{"compound": "RbAuCl4", "space_group": "C2/c", "lab value": "b = 5.902 Å (crystal structure determination, on the paper's own axes)", "method": "optB86b-vdW", "cell parameter a [Å]": 12.195, "lattice constant b [Å]": 5.775, "c [Å]": 9.884, "angle between the a and c axes [degrees]": 101.34}
{"compound": "C1 Ca2 F2 N2", "space_group": "P3̄m1, #164", "system": "absolute temperature 300 K", "method": "DFT (r2SCAN)", "phonon frequency below which 50% of the heat is carried for a grain size of 100 nm [cm⁻¹]": 129, "phonon frequency below which 90% of the heat is carried for a grain size of 100 nm [cm⁻¹]": 245}
{"compound": "Cu1 La3 O6", "space_group": "Cmc2₁, #36", "method": "r2SCAN and HSE06", "highest polar LO phonon frequency [cm⁻¹]": 595}
{"compound": "Na3Mg2MoO6", "space_group": "C2/m", "method": "r2SCAN+U", "energy above the convex hull [meV per atom]": 12, "volumetric mass density [g/cc]": 3.96}
{"compound": "Re1 Rh2", "space_group": "Cmcm, #63", "method": "hybrid DFT (HSE06)", "lowest zone-center optical phonon frequency (negative if imaginary) [cm⁻¹]": 104.5}
{"compound": "Cu1 O1 Sb1 Se2 Sr1", "space_group": "P2₁/m, #11", "method": "HSE06 with spin–orbit coupling", "intrinsic Seebeck coefficient at 900 K [uV/K]": -621}
{"compound": "Cd2TeSe", "space_group": "R3m", "method": "r2SCAN+rVV10 shifted to the HSE06 gap", "long-wavelength refractive index": 2.62, "high-frequency dielectric constant": 6.85, "n(589 nm)": 2.78, "Δn (long-wavelength limit)": 0.011, "optical anisotropy Δn (589 nm)": 0.046, "direct optical absorption onset E_onset at 1 μm⁻¹ [eV]": 1.14}
{"compound": "BeCO3", "space_group": "R-3c", "lab value": "BeCO3 (phase not stated): formation enthalpy -245 kcal/mol (298.15 K)", "method": "DFT (r2SCAN)", "formation energy [eV atom⁻¹]": -1.79}
{"compound": "Ba1 O4 Y2", "space_group": "Fd3̄m, #227", "method": "DFT-PBEsol", "V/N [Å³ per atom]": 17.2}
{"compound": "Au1 Ca2 Ge3 Pt4", "space_group": "P4̄m2, #115", "method": "DFT (r2SCAN)", "DOS(E_F) [per eV per atom]": 0.51}
{"compound": "LaWN3", "space_group": "R3m", "method": "DFT (r2SCAN)", "EFG V_zz (La) [×10²¹ V/m²]": 0.035, "EFG asymmetry (La)": 0.00, "absolute value of eQV_zz/h at the lanthanum nucleus [MHz]": 0.176, "maximum lanthanum nuclear quadrupole resonance (NQR) frequency [MHz]": 0.038, "EFG V_zz (W) [×10²¹ V/m²]": 15.0, "EFG asymmetry (W)": 0.00}
{"compound": "Ba3CaBi2O9", "space_group": "P-3m1", "method": "DFT (r2SCAN)", "electron band mass [m_0]": 0.25}